First-principles data

Li2 S2 Si1 Te2 Zn1 [C2, no. 5] by PBEsol → lowest ω_opt(Γ) (< 0 if imaginary) 65.95 cm-1, average high-frequency dielectric constant 6.562, n_avg (long-wavelength limit, mean over directions) 2.562
MgLaAg2Hg2 [P-3m1] by HISS → lowest ω_opt(Γ) (< 0 if imaginary) 33.81 cm-1
Na1 O2 Sc1 [I-42d, no. 122] by PBEsol → lowest ω_opt(Γ) (< 0 if imaginary) 171.4 cm-1, average high-frequency dielectric constant 3.224, n_avg (long-wavelength limit, mean over directions) 1.796, double refraction (ne − no) 0.060
Ge1 Mo6 Si1 [Pm-3, no. 200] by PET-MAD-S 1.6 (machine-learned potential) → lowest ω_opt(Γ) (< 0 if imaginary) 139.5 cm-1
Cu2 Ni1 Sc3 [Cmmm, no. 65], (001) plane strained biaxially by +3% by PBEsol → lowest ω_opt(Γ) (< 0 if imaginary) 29.55 cm-1
S1 Se3 Zr2 [P-3m1, no. 164] by GFN1-xTB (tight binding) (remark: doubtful: it relaxed to a cell whose proportions differ from the given one's by over 8%) → lowest ω_opt(Γ) (< 0 if imaginary) 42.56 cm-1
HfGe2 (hafnium digermanide) [Fddd, no. 70] by r2SCAN → lowest ω_opt(Γ) (< 0 if imaginary) 95.27 cm-1
Br1 In2 S4 Sc1 [C2/m, no. 12], in the ScBi2S4Br lattice by r2SCAN → lowest ω_opt(Γ) (< 0 if imaginary) -121.2 cm-1
CoSbS [P213] by r2SCAN → lowest ω_opt(Γ) (< 0 if imaginary) 119.0 cm-1, lattice thermal conductivity at 300 K, averaged over x, y and z 14.09 W/m·K, mean phonon thermal conductivity κph at 300 K, excluding phonon-isotope scattering 14.23 W/m·K; vs experiment: CoSbS (Pbca): thermal conductivity 7.86 W/(m K) (polycrystal, 98% dense, 300 K, laser flash with DSC heat capacity)
Au2 Ga2 Se1 Te3 [C2, no. 5] by PBEsol → lowest ω_opt(Γ) (< 0 if imaginary) 15.12 cm-1
Au1 F6 Sc1 [R-3, no. 148] by r2SCAN → lowest ω_opt(Γ) (< 0 if imaginary) -304.6 cm-1
Rh1 Sn2 [Fm-3m, no. 225], (001) plane strained biaxially by +1% by HISS → lowest ω_opt(Γ) (< 0 if imaginary) 138.1 cm-1
BeCd3SeTe3 [P3m1] by PET-OMAD-S+D3(BJ) (machine-learned potential) → lowest ω_opt(Γ) (< 0 if imaginary) 21.33 cm-1, lattice thermal conductivity at 300 K, averaged over x, y and z 1.667 W/m·K, basal-plane (⊥ c) lattice thermal conductivity at T = 300 K 2.070 W/m·K, lattice contribution to the c-axis thermal conductivity at 300 K 0.861 W/m·K, mean phonon thermal conductivity κph at 300 K, excluding phonon-isotope scattering 1.710 W/m·K
C15 LaNi2 by HSE06 → lowest ω_opt(Γ) (< 0 if imaginary) 88.90 cm-1
Al2 Se4 Te1 [I4/m, no. 87], -3% [110] uniaxial strain by SOGGA → lowest ω_opt(Γ) (< 0 if imaginary) 93.18 cm-1, average high-frequency dielectric constant 10.70, n_avg (long-wavelength limit, mean over directions) 3.271
As1 Cu3 Se2 Te2 [C2, no. 5], +3% [001] uniaxial strain by PBEsol → lowest ω_opt(Γ) (< 0 if imaginary) 55.02 cm-1
Nb1 Ta4 W1 [C2/m, no. 12], (010) plane strained biaxially by +1.6% by PET-OMAD-S (machine-learned potential) → lowest ω_opt(Γ) (< 0 if imaginary) 95.36 cm-1
GaSe (gallium selenide) [P63/mmc, no. 194], in the GaS lattice by HSE06+D3(BJ) → lowest ω_opt(Γ) (< 0 if imaginary) 35.34 cm-1
SrCaSn2O6 [Pmc21] by r2SCAN → lowest ω_opt(Γ) (< 0 if imaginary) 103.7 cm-1, average high-frequency dielectric constant 3.971, n_avg (long-wavelength limit, mean over directions) 1.993
Cu1 Fe2 Ni3 [P4/mmm, no. 123] by SevenNet-l3i5 (machine-learned potential) → lowest ω_opt(Γ) (< 0 if imaginary) 86.73 cm-1
Ge1 I3 Tl1 [R-3, no. 148] by PET-OMat-S (machine-learned potential) → lowest ω_opt(Γ) (< 0 if imaginary) 18.57 cm-1
Ge1 Li2 Mo1 N4 [I-4, no. 82], (001) plane strained biaxially by -1% by PBEsol → lowest ω_opt(Γ) (< 0 if imaginary) 230.7 cm-1
Hg1 Se1 Te1 Zn1 [Cm, no. 8] by PBEsol → lowest ω_opt(Γ) (< 0 if imaginary) 20.05 cm-1
Mg1 Zn1 Zr2 [P4/mmm, no. 123] by HSE06 → lowest ω_opt(Γ) (< 0 if imaginary) 58.25 cm-1